AgO6SbTe [#163] / r2SCAN / number of electrons in occupied 4d states per Ag atom 9.9 / occupied Ag 4d band center relative to the valence band maximum -1.01 eV / number of electrons in occupied 5s states per Sb atom 0.7 / occupied Sb 5s band center relative to the valence band maximum -9.48 eV / number of electrons in occupied 5p states per Sb atom 1.1 / occupied Sb 5p band center relative to the valence band maximum -6.04 eV
monoclinic wolframite NbO4Sc / HSE06 / theoretical minimum direct band gap 5.20 eV; vs measured: band gap = 4.8 eV (monoclinic wolframite-type, powder, UV-vis diffuse reflectance)
HgTa4O11 [Ima2] / r2SCANh / cell volume per atom 12 Å^3/atom
La8Ru2Zn [#12] / r2SCAN / number of electrons in occupied 5d states per La atom 2.2 / occupied La 5d band centre relative to E_F -1.33 eV / number of electrons in occupied 4f states per La atom 0.1 / occupied La 4f band centre relative to E_F -1.57 eV / number of electrons in occupied 4d states per Ru atom 7.3 / occupied Ru 4d band centre relative to E_F -2.49 eV
MnNi12Si3 [#123] / r2SCAN / Bader volume averaged over Mn sites 9.9 Å³ / Bader volume averaged over Ni sites 10.6 Å³ / Bader volume averaged over Si sites 10.8 Å³
Cl2F4Na2Pt [#12] / r2SCAN shifted to the HSE06 gap / b-axis refractive index at 589 nm 1.58 / refractive index at 589 nm in a direction 29° from the a axis 1.59 / 589 nm refractive index for polarization 50° off the c-axis 1.89
LaLu3S6 [#11] / r2SCAN shifted to the HSE06 gap / theoretical energy difference ΔE (absorption onset minus band gap) 0.76 eV / optical absorption edge at 10 μm⁻¹ (direct transitions only) 3.73 eV / optical absorption coefficient for vertical transitions at a wavelength of 589 nm 0.035 per μm / ideal solar conversion efficiency of a 0.5 micron thick PV cell without phonon-assisted absorption 8.7 %
Ba3Si2B6O16 [P-1] / r2SCAN / ε_∞ 2.90 / ionic contribution to the dielectric constant 5.31 / index of refraction 1.70 / birefringence Δn 0.038 / normal-incidence reflectivity from ε_∞ 0.067 / optical polarizability 28.7 Å³ per formula unit
Cr7Se8 [#12] / r2SCAN / 46 component of the elastic stiffness tensor in Voigt notation -2.7 GPa
IrPbSn3 [#39] / PET-MAD-S 1.6 (machine-learned potential) / B_0 56 GPa
HfSe3 [#11], evaluated at temperature T = 600 K / r2SCAN+rVV10 / κ_L,a 2.0 W/m·K / lattice thermal conductivity along the b axis 3.8 W/m·K / phonon thermal conductivity parallel to c 0.48 W/m·K
ZnC4H2O4 [#15], Si(C) center (next to 1 H), 1 of 16 replaced / r2SCAN (remark: doubtful: it includes the strain energy of another functional's geometry) / substitution energy E_sub 1.6 eV
AsCaPd [#62] / r2SCAN / band gap pressure coefficient 9.9 meV/GPa / theoretical volume deformation potential of the band gap a_V -0.73 eV / theoretical a_V (lowest direct gap) -0.57 eV / B 73.1 GPa
CuNdO8W2 [#2] / r2SCAN (remark: 4f levels left out) / band gap pressure coefficient -46.9 meV/GPa / theoretical volume deformation potential of the band gap a_V 3.74 eV / B 79.8 GPa
AgF6Ge [#2] / r2SCAN / max. atomic-sphere spin moment m_s 0.62 μ_B
Ba3Fe2O9W [#164], evaluated at temperature T = 300 K / r2SCAN+U / κ_L along a in a single 100 nm grain 3.3 W/m·K / b-axis κ_ph within one 100 nm crystallite 3.3 W/m·K / intragrain lattice thermal conductivity along c for a grain size of 100 nm 3.7 W/m·K